DFT results

HSE06 gives CuSi$_2$P$_3$ in Imm2, #44 a total magnetic moment per atom of 0.00 μ_B/atom.
GW (G0W0 from PBE) predicts that BeHgS$_2$ in R3m, #160 has a calculated electronic band gap of 1.69 eV.
r2SCAN+rVV10 gives RbClF$_2$ in P4/mmm, #123 a total magnetic moment per atom of 0.00 μ_B/atom.
HSE06 gives ZnTe in P6$_4$22, #181 a calculated minimum direct band gap of 1.33 eV. When ZnTe (cubic, F-43m) is measured, the band gap is 2.26 eV (300 K).
PBEsol gives RuW$_2$MoC$_4$ in Pmm2, #25 a lowest optical phonon frequency at Γ (imaginary shown as negative) of 166.4 cm⁻¹, a λ of 0.360 and a conduction-electron mean free path at room temperature of 7.249 nm.
PBEsol predicts that MgO (P = 4.5 GPa) has a B$_0$ of 176 GPa. In experiments on MgO (periclase, Fm-3m) at ambient pressure, the bulk modulus is 160 GPa (isothermal).
r2SCAN+rVV10 predicts that KZnP in P$\bar{6}$m2, #187 has a crystal density of 3.14 g/cc, an energy relative to the most stable decomposition products of 8 meV per atom and an energy of cohesion of 2.62 eV atom⁻¹.
PET-OMat-S (machine-learned potential) predicts that VGa$_2$ in P6/mmm, #191 has a lowest optical phonon frequency at Γ (imaginary shown as negative) of 72.54 cm⁻¹.
r2SCAN, quasi-harmonic to first order gives half-Heusler ZrCoSb in F$\bar{4}$3m, #216 a mean linear thermal expansion coefficient at room temperature from r2SCAN of 7.8 ppm/°C, a mean α$_L$ (r²SCAN, 300–1000 K) of 8.2 ppm/°C and a r2SCAN Grüneisen parameter γ at room temperature of 1.62. When it is measured, the linear thermal expansion coefficient is 8.8 10⁻⁶/K (polycrystal, 96% dense, 300 to 1073 K, push-rod dilatometer).
r2SCAN+D4 gives Zr$_2$PNI$_2$ in P2$_1$/m, #11 a crystal density of 4.75 g/cc and an energy relative to the most stable decomposition products of 100 meV per atom.
r2SCAN predicts that LaPa$_3$O$_9$ in P3m1, #156 has a static ε$_r$ of 24.6.
r2SCAN predicts that NaHoTiO$_4$ in P$\bar{4}$2$_1$m, #113 (remark: 4f moments left out) has a total magnetic moment per atom of 0.00 μ_B/atom.